DFT results

Q: What does r²SCAN+rVV10 give for FrCaP in #129?
A: The cell volume per atom is 35 Å^3/atom.

Q: What does r²SCAN shifted to the HSE06 gap give for BaSrCd2O2S2 in #156?
A: The long-wavelength limit of the optical refractive index n∞ is 2.10, the high-frequency dielectric constant is 4.41, the RI at 589 nm is 2.19, the Δn(λ → ∞) is 0.094, the double refraction for 589 nm light is 0.117 and the V-number is 15.

Q: What does r²SCAN give for LaNpO2Cl2 in #99?
A: The VB1–VB2 splitting in the spin channel of the VBM is 0.21 eV.

Q: What does r²SCAN+U give for 9R-BaMnO3 in R-3m (remark: without LO-TO splitting)?
A: The highest optical phonon frequency at Γ is 704 cm⁻¹.
When BaMnO3 (P63/mmc) is measured, the highest zone-centre phonon is 660 cm⁻¹ (300 K, Raman scattering).

Task: estimate the r²SCAN+rVV10 result for Bi2ZnF12 in P-1.
Answer: √⟨u_a²⟩ of F at 298 K 0.135 Å, rms displacement u_rms of F along [010] at T = 298 K 0.136 Å and rms displacement of F along c at 298 K 0.141 Å

Q: What does HSE give for CuAsO2 in C2?
A: The theoretical energy band gap is 3.3 eV.

Task: estimate the r²SCAN result for MnAl2Ge in #63.
Answer: E_f -0.1 eV per atom

Q: What does GGA-PBEsol give for Ag2CaCl4 in #12?
A: The E_f is -1.3 eV per atom.

Q: What does r²SCAN give for Ca3Cu2Ge4 in C2/m?
A: The E_f is -0.5 eV per atom.

Task: estimate the r²SCAN+rVV10 result for La4SnAs2S in #10.
Answer: real permittivity ε′ at 633 nm 6.0 and imaginary permittivity ε″ at 633 nm 7.5

Q: What does r²SCAN give for Sr2NiPtN in P4/mmm?
A: The plasma energy ħω_p is 3.24 eV, the √⟨v_F²⟩ is 4.91 ×10⁵ m/s, the figure of merit ρ0λ is 23.3 ×10⁻¹⁶ Ω m², the lowest plasma frequency ωp is 1.43 eV, the plasma frequency along the direction where it is highest is 5.23 eV and the ρλ product along the best axis is 9.10 ×10⁻¹⁶ Ω m².

Task: estimate the r²SCAN+rVV10 shifted to the HSE06 gap result for gold(I) cyanide in #183.
Answer: long-wavelength limit of the optical refractive index n∞ 2.49, high-frequency dielectric constant 6.19, RI at 589 nm 3.09, Δn(λ → ∞) 0.088, double refraction for 589 nm light 0.602 and absorption threshold for vertical transitions at α = 1 μm⁻¹ 2.02 eV

Task: estimate the r²SCAN result for Li3TmBi2Se6 in C2/m.
Answer: n(Tm 5d) per atom summed over filled states 1.8, n(Bi 6s) per atom summed over filled states 2.0, centre of gravity of the occupied Bi 6s states with respect to the top of the valence band -10.10 eV, n(Bi 6p) per atom summed over filled states 2.2, n(Se 4p) per atom summed over filled states 4.8 and centre of gravity of the occupied Se 4p states with respect to the top of the valence band -2.15 eV

Q: What does r²SCAN+U give for orthorhombic thulium orthoferrite (temp. 300 K)?
A: The median MFP of heat-carrying phonons is 51 nm, the κ-weighted median phonon speed is 2.9 km s⁻¹ and the median lifetime of the phonons responsible for heat conduction is 14 ps.

Q: What does r²SCAN give for zinc thiogallate in #111?
A: The cv at 298 K is 0.466 J/(g K).

Q: What does r²SCAN + SOC give for half-Heusler TaFeSb?
A: The spin-splitting energy ΔE (VB) is 7 meV, the valence-band spin-splitting coefficient α is 0.14 eV Å and the spin-splitting energy ΔE (CB) is 0.00 meV.

Task: estimate the r²SCAN with HSE06 band edges result for Ga vacancy in InGa7N8 in Cm (site 2a at 0.09 0 0.67, in equilibrium with the phases into which the crystal would decompose) (remark: further charges may be stable).
Answer: E_f(q = -3, EF = E_VBM) 11.43 eV

Q: What does r²SCAN+rVV10 give for Y6Ge2BiSe3 in C2/m?
A: The ε″ (interband, 3 eV) is 9.4 and the ε″ (interband, 5 eV) is 8.3.

Task: estimate the r²SCAN+rVV10 result for C18H26Cl2N2 in #2.
Answer: E_above_hull 128 meV/atom, E_coh 4.58 eV per atom and density 1.32 g/cm3

Task: estimate the the RPA on the bulk modulus (on r²SCAN's orbitals) result for TaNb3C4 in #166.
Answer: B_RPA 319 GPa

Q: What does r²SCAN+rVV10 give for Ibam Ba2ZnBi2(010) on Aea2 Si2CN4(100)?
A: The interface separation energy is 0.69 J/m², the shortest nearest-neighbour distance across the interface is 2.70 Å and the interface dipole potential step ΔV is -1.25 eV.

Task: estimate the r²SCAN shifted to the HSE06 gap + SOC result for Rb3Y2ScTe6 in #12.
Answer: long-wavelength limit of the optical refractive index n∞ 2.47, high-frequency dielectric constant 6.10, RI at 589 nm 2.79, Δn(λ → ∞) 0.166, double refraction for 589 nm light 0.331 and absorption threshold for vertical transitions at α = 1 μm⁻¹ 2.38 eV

Q: What does r²SCAN give for Ba3Al in Cmcm?
A: The elastic stiffness C11 is 18.3 GPa, the elastic stiffness C12 is 10.7 GPa, the elastic stiffness C13 is 7.1 GPa, the elastic stiffness C22 is 17.9 GPa, the elastic stiffness C23 is 5.9 GPa and the elastic stiffness C33 is 18.8 GPa.

Q: What does HISS give for a neutral missing ruthenium atom (V_Ru) in SrRuSi3 in #107 (25 atoms/cell)?
A: The density of states within about 0.4 eV of the Fermi energy is 0.300 states/eV per atom.

Task: estimate the r²SCAN+rVV10 result for Rb2SrCeTe4 in #10.
Answer: E_above_hull 48 meV/atom, E_coh 3.80 eV per atom, density 4.74 g/cm3 and formation energy with SOC -1.554 eV per atom

Q: What does r²SCAN give for the (11-20) surface of FeRu2B in P63/mmc?
A: The work function is 4.1 eV.

Task: estimate the r²SCAN result for PtIrO4 in #65.
Answer: maximum sphere-projected spin moment 0.38 μB

Q: What does r²SCAN give for IrZr on amorphous Al2O3 (remark: a learned potential made the glass; this method failed a lab check: effective work function on HfO₂)?
A: The EWF is 3.705 eV.

Q: What does r²SCAN+rVV10 give for Ba6BiAs2Cl3 in #12?
A: The EFG Vzz (Bi) is 15.4 ×10²¹ V/m², the quadrupole asymmetry parameter for bismuth is 0.09, the magnitude of e²qQ/h at the Bi site is 157 MHz, the highest NQR transition frequency for Bi is 26.1 MHz, the EFG Vzz (As) is 3.58 ×10²¹ V/m² and the quadrupole asymmetry parameter for arsenic is 0.11.

Q: What does r²SCAN with HSE06's shift give for a-Si24.3B10.9O64.9 (remark: a learned potential made the glass)?
A: The theoretical Tauc gap is 8.426 eV and the refractive index at a wavelength of 633 nm is 1.465.

Task: estimate the HSE result for NaLiZnS2 in #156.
Answer: theoretical energy band gap 3.1 eV
Experiment gives NaLiZnS2 (alloy, P-3m1) a band gap of 3.41 eV (UV-Vis transmission).

Task: estimate the r²SCAN+U result for Ca2MnNbO6 in #11.
Answer: E_f -3.0 eV per atom